Simulation summary

Compound  Symmetry  System  Method  Remark  Result  observed
LiBO₂  I4̄2d  ion: Li, by: vacancy  the learned potential PET-MAD (on structures that it relaxed and DFT didn't)  -  Li vacancy migration barrier from a machine-learned potential 0.19 eV; activation energy for lithium migration in all three dimensions by the vacancy mechanism, from a machine-learned interatomic potential 0.19 eV  -
hcp Lu  -  -  DFT (r2SCAN)  -  K_0 47 GPa  bulk modulus 47.6 GPa (CRC handbook value)
KCuCl3  C2/m  -  hybrid DFT (HSE06)  -  formation energy -1.2 eV per atom  KCuCl3 (P21/c): formation enthalpy -667 kJ/mol, or -1.38 eV/atom (single crystal, 298.15 K)
CuAsTe₂  P3m1  -  r2SCAN, on the structure from HSE06  -  electronic contribution to the dielectric constant (r2SCAN) 37.72  -
Zn₂SbBF₄  Pna2₁  -  hybrid DFT (HSE06)  -  theoretical band-gap energy 3.5 eV  -
zinc-blende GaAs  -  under uniaxial strain of -0.5% in the [110] direction  GFN1-xTB (tight binding)  -  average volume per atom 24 Å^3/atom  unstrained GaAs (F-43m): volume 22.59 Å³/atom (diffraction)
body-centered cubic W  -  (111) plane strained biaxially by +2%, remaining dimensions unchanged  MACE-MPA-0 (machine-learned potential)  -  strain energy 29.67 meV per atom; average in-plane stress (σ_xx + σ_yy)/2 (tensile > 0) 13.79 GPa  -
CsCl-type MgRh  -  -  DFT (PBE)  doubtful  density of states N(E) averaged over approximately E_F ± 0.2 eV 0.643 states/eV per atom; mean carrier speed at the Fermi energy 5.713 10⁵ m/s  -